Computed values

Sr2BiBr (space group R-3m)
functional: r2SCAN+rVV10
modulus of rigidity: 15 GPa
Young's modulus E: 37 GPa

Fe7Ga3(100) (space group C2/m), 12.7 Å thick film
functional: PBEsol
vacuum work function: 4.38 eV

ordered Cd0.75Zn0.25Se (space group Amm2)
functional: LDA
calculated Eg: 0.48 eV

Pa6NpN12 (space group R-3), at T = 600 K
functional: r2SCAN
lattice thermal conductivity κL of an individual 100 nm crystallite along the a axis: 3.3 W/m·K
κL ∥ b (within one 100 nm grain): 3.3 W/m·K
c-axis κph within one 100 nm crystallite: 3.6 W/m·K

MnFe4N5 (space group I-4), double counting: following, bands: r2scan, kelvin: 600
functional: r2SCAN+DMFT at 600 K, paramagnetic
energy gap from paramagnetic DMFT: 0.0 eV

Hf5TaC6 (space group C2/m)
functional: r2SCAN
stiffness matrix element C11: 539 GPa
stiffness matrix element C12: 120 GPa
stiffness matrix element C13: 126 GPa
stiffness matrix element C22: 540 GPa
stiffness matrix element C23: 127 GPa
stiffness matrix element C33: 533 GPa

KHSe3 (space group P-1)
functional: r2SCAN+rVV10 shifted to the HSE06 gap
refractive index n (λ → ∞): 2.47
ε∞: 6.08
optical constant n at 589 nm: 2.92
birefringence Δn at long wavelengths: 1.155
birefringence Δn at 589 nm: 1.903
photon energy at which the direct absorption coefficient reaches 1 μm⁻¹: 2.04 eV

Hg2SO4 (space group P2/c)
functional: rVV10
unit cell dimension a: 6.396 Å
unit cell dimension b: 4.447 Å
lattice constant c: 8.512 Å
lattice parameter β: 92.78 degrees
experiment: a = 6.277, b = 4.429, c = 8.36 Å (single crystal, 295 K, single-crystal X-ray diffraction, on the paper's own axes)

Na14Mn2O9 (space group P-3), (10-10) surface, ending in Na over NaO
functional: r2SCAN+U
surface LUMO depth below the bulk conduction band minimum: 0.19 eV
directionally averaged tensile surface stress: 0.4 N/m

Sr2Pd6InGe (space group C2/m)
functional: r2SCAN
average Bader volume of Sr: 20.0 Å³
average Bader volume of Pd: 23.2 Å³
average Bader volume of In: 21.9 Å³
average Bader volume of Ge: 17.1 Å³

ordered Ta5Si0.5Ge0.5 (space group C2/m)
functional: rev-vdW-DF2
remark: doubtful: it includes the strain energy of another functional's geometry
ΔH_mix relative to Ta5Ge (Cmmm) and Ta5Si (Cmmm): 1.222 meV/atom

RuPtAl2 (space group P4/mmm)
functional: r2SCAN
mean atoms-in-molecules (AIM) charge on Ru: -1.92 e
mean atoms-in-molecules (AIM) charge on Pt: -2.39 e
mean atoms-in-molecules (AIM) charge on Al: 2.16 e

TlH3As4O12 (space group P1)
functional: r2SCAN
stiffness matrix element C45: -1.6 GPa
stiffness matrix element C46: -3.6 GPa
stiffness matrix element C56: -0.8 GPa

HoP5 (space group P21/m), electrons
functional: r2SCAN+SOC
remark: The undoped crystal's own electrons and holes change the coefficient by 10 μV/K or more up to 10¹⁹ per cm³ at 600 K and up to 10¹⁹ at 900 K, and the second set's often at heavier doping and lower temperature too. Those values hang on the gap, and on giving electrons and holes the same relaxation time. r2SCAN usually makes a gap too narrow. In the DFT code and without spin-orbit coupling, HSE06 gives these bands a gap of 0.67 eV
Seebeck coefficient α for a doping density of 1e+18/cm³ at 600 K: -177 μV K⁻¹
Seebeck coefficient α for a doping density of 1e+19/cm³ at 600 K: -292 μV K⁻¹
Seebeck coefficient α for a doping density of 1e+20/cm³ at 600 K: -139 μV K⁻¹
Seebeck coefficient α for a doping density of 1e+21/cm³ at 600 K: -41 μV K⁻¹

CeCo4B4-type YRh4B4
functional: r2SCAN
TCR at 300 K: 0.38 % per K
ρ(77 K): 11 μΩ-cm
8 nm wire resistivity at 300 K along the best of three axes: 79 μΩ-cm
current-weighted average electron MFP ⟨ℓ⟩ at 300 K: 2.0 nm
τ_Drude (300 K): 4.5 fs
κel at 300 K from the Wiedemann–Franz relation: 9.9 W/m·K

cubic CsPbCl3
functional: r2SCAN
unit cell dimension a: 5.680 Å
experiment: a = 5.61 Å (cubic perovskite)